According to r²SCAN, Ni₂CuSi (space group Fm-3m) has a volume of 10.7 Å3/atom.
According to r²SCAN, ReCoC (space group P63mc) has a volume of 10.5 Å3/atom.
At the GGA-PBEsol level, Ge-I (+0.75% (001) biaxial strain) shows a volume of 23.0 Å3/atom. In the lab, unstrained Ge (Fd-3m) shows a volume of 22.64 Å³/atom (298 K, diffraction).
At the GGA-PBE level, LiPd₇ (space group Fm-3m) shows a volume of 15.0 Å3/atom.
According to PET-OMAD-S (machine-learned potential), CdZnSSe (space group P3m1) has a volume of 23.5 Å3/atom.
According to r²SCAN, LiNb₂O₄ (space group P-3m1) has a volume of 10.9 Å3/atom.
According to TPSS, TiNi (space group R-3m) (9 GPa) has a volume of 12.7 Å3/atom. As measured, TiNi (P21/m) at ambient pressure has a volume of 13.73 Å³/atom (diffraction).
According to r2SCANh, NaAg(IO3)2 (space group R3) has a volume of 15.9 Å3/atom.
According to r²SCAN, HfCd (space group P4/nmm) has a volume of 21.2 Å3/atom.
According to r²SCAN, HfV2 (space group I41/amd) (no spin) has a volume of 16.2 Å3/atom. In the lab, HfV2 (Fd-3m) shows a volume of 16.87 Å³/atom (diffraction).
According to r²SCAN, LiSi8 (space group R3m) has a volume of 18.4 Å3/atom.
According to PET-OMAD-S (machine-learned potential), SnGeSi₄ (space group I-4m2) (+1.5% (001) biaxial strain) has a volume of 22.8 Å3/atom.